r²SCANh gives La<sub>2</sub>Nb<sub>2</sub>N<sub>5</sub>F (space group Cm) a computed energy gap of 1.62 eV. r2SCAN predicts that Mg<sub>3</sub>PbSe<sub>4</sub> (space group Pm-3m) has a computed energy gap of 0.00 eV. DD-r²SCANH with spin-orbit coupling gives SrPa<sub>2</sub>O<sub>6</sub> (space group P-31m) a computed energy gap of 6.05 eV. optB88-vdW predicts that LaCu<sub>2</sub> (space group P6/mmm) (at 10 GPa) has a computed energy gap of 0.00 eV. r2SCAN predicts that yttrium tantalate (space group I-4m2) has a computed energy gap of 3.06 eV. In experiments on YTaO4 (P2/c), the optical gap is 5.1 eV (at an unstated temperature, from absorption and luminescence, on a powder). GW (G0W0@PBE) gives antifluorite rubidium telluride (space group Fm-3m) a computed energy gap of 3.45 eV. As measured, Rb2Te (phase not stated) has a band gap of 3.3 eV. HSE06@PBE gives GaAlBN3 (space group P3m1) (at 1.5 GPa) a computed energy gap of 4.64 eV. HSE06 gives LaScOSe<sub>2</sub> (space group Pnma) a computed energy gap of 2.00 eV. HSE06+D3(BJ) predicts that cubic perovskite CsHgF<sub>3</sub> (space group Pm-3m) (+2% biaxial strain in the (001) plane) has a computed energy gap of 2.37 eV. r2SCAN gives rutile-type silica a computed energy gap of 6.64 eV. Experiment gives SiO2 (P42/mnm) an optical gap of 8.75 eV (single crystal, 290 K, optical absorption threshold). PBE gives wurtzite boron phosphide (space group P6<sub>3</sub>mc) a computed energy gap of 1.08 eV. Experiment gives BP (zincblende, F-43m) a band gap of 2.1 eV (300 K). HSE06@PBE predicts that GaAlN<sub>2</sub> (space group P4/mmm) (-2% uniaxial strain along [001]) has a computed energy gap of 2.45 eV. r2SCAN gives BaLaAl<sub>2</sub>O<sub>6</sub> (space group P4/mmm) a computed energy gap of 0.00 eV. HSEsol gives B3 aluminum antimonide a computed energy gap of 1.76 eV. Experimentally, it has a band gap of 1.58 eV (indirect). PBE predicts that a (11-20)-oriented surface of CdZn<sub>4</sub>S<sub>4</sub>Se (space group R3m) (5.9 Å film) has a computed energy gap of 2.20 eV. HSE06 predicts that Mg<sub>5</sub>Zn<sub>3</sub>Ta<sub>4</sub>O<sub>18</sub> (space group P3) has a computed energy gap of 5.51 eV.